Simulation summary

When O3Rb2SbTl (space group P213) is calculated with r2SCAN, the theoretical electronic band gap is 2.27 eV.
We ran r2SCAN on Mg2Na14O9 (space group P-3) and found that its number of electrons in occupied 2p states per O atom is 5.4 and its band center ε_2p − E_VBM of occupied O states is -0.73 eV.
We ran r2SCAN+rVV10 on the (101) surface of RbPrTe4 (space group P4/nbm) (ending in Te over Te and RbPr) and found that its surface energy per unit area is 0.55 J/m².
When CaPd4Al3 (space group R-3m) is calculated with r2SCAN, the spectral extent of optical hyperbolicity is 0.00 eV and the avg. Im ε_inter for λ from 800 to 2500 nm is 28.
We ran r2SCAN on BaO8RhS2 (space group P-1) and found that its ΔE_hull is 74 meV per atom, its cohesive energy (E_coh) is 4.73 eV atom⁻¹ and its ρ is 4.23 g/cm3.
When BrI5Rb2Tc (space group I4mm) is calculated with r2SCAN+rVV10, the in-plane (ab) hole effective mass is 0.74 m0 and the effective mass of holes in the c direction is 2.6 m0.
We ran r2SCAN on IrNaO6Pb2 (space group R3) and found that its total magnetic moment per atom is 0.00 μB per atom.
We ran LDA on AlCu3 (space group Pm-3m) (on the lattice of Ni3Al) and found that its density of states within about 0.2 eV of the Fermi energy is 0.272 states/eV per atom and its mean carrier speed at the Fermi energy is 11.03 10⁵ m/s.
When Zr5Mn4Al (space group Pmmm) is calculated with r2SCAN, the density of states at the Fermi energy is 0.70 per eV per atom.
We ran PET-MAD-S 1.6+D3(BJ) (machine-learned potential) on C2H12B2N2 (space group P21/c) and found that its volume is 7.3 A^3/atom. When C2H12B2N2 (P21/c) is measured, the volume is 7.55 Å³/atom (100 K, diffraction).
We ran PET-OMat-S (machine-learned potential) on CrFe2Pd (space group Fm-3m) (remark: not the ground state; without LO-TO splitting) and found that its highest optical phonon frequency at Γ is 177 1/cm.
We ran HSE06 on LiNaO4Te (space group I-4) and found that its lowest optical-branch frequency at the BZ center (negative for an imaginary mode) is 142.7 1/cm.
When Cs2MgTe2 (space group Ibam) is calculated with r2SCAN+rVV10, the avg. Bader vol. (Cs) is 42.8 Å^3, the avg. Bader vol. (Mg) is 7.4 Å^3 and the avg. Bader vol. (Te) is 61.9 Å^3.
When hydrogen substituting for oxygen in O0.6667Si0.3333 glass (mean over sites) is calculated with HSE06 (remark: this method failed its lab check; a learned potential made the glass; HSE06 spreads holes too much in silica), the effective Hubbard U in charge state 0 is 0.74 eV.
We ran HSE06 on GaI3Mg (space group Pnma) and found that its theoretical E_g^dir is 3.49 eV.
When Zr5Co4Ni (space group Cmcm) is calculated with r2SCAN, from the Fermi surface, the directionally averaged Drude plasma energy is 2.09 eV.
When a neutral In interstitial in In7Te (space group Fm-3m) (32-atom cell, Te-rich) is calculated with optPBE-vdW (remark: doubtful: it includes the strain energy of another functional's geometry), the formation energy E_f is 1.40 eV.
We ran r2SCAN on B2Mn2Rh (space group Cmmm) and found that its ρ is 7.775 g/cm3, its average nearest-neighbor distance is 2.057 Å, its cell parameter a is 2.976 Å, its lattice parameter b is 10.94 Å, its c lattice constant is 3.075 Å and its average of the 2 shortest interatomic distances from the Rh site is 2.253 Å.
We ran r2SCAN on As3P2SY6 (space group C2/m) and found that its optical absorption per unit volume of a small spherical particle in water between 400 and 700 nm is 11 μm²/μm³ and its optical absorption per unit volume of a small spherical particle in water between 700 and 1350 nm is 5.2 μm²/μm³.
We ran HSE06 on CaCd3Cl8 (space group R-3m) and found that its theoretical E_g^dir is 5.00 eV and its theoretical band gap in the presence of spin-orbit coupling is 4.98 eV.
When the (102) surface of O3TaZn (space group P-1) (O-terminated, with O and Zn beneath) is calculated with r2SCAN, the surface energy per unit area is 0.63 J/m².
We ran PBEsol on Cu3PtSr4 (space group Pmm2) and found that its total magnetic moment per atom is 0.00 μB per atom.
When Br4K2Sr (space group Pbam) is calculated with r2SCAN+rVV10, the theoretical electronic band gap is 4.93 eV.
When Ag5IrY6 (space group Cmmm) is calculated with r2SCAN, the reflectance at 450 nm is 34 %, the reflectance at 550 nm is 43 %, the reflectance at 633 nm is 49 % and the reflectance at 650 nm is 50 %.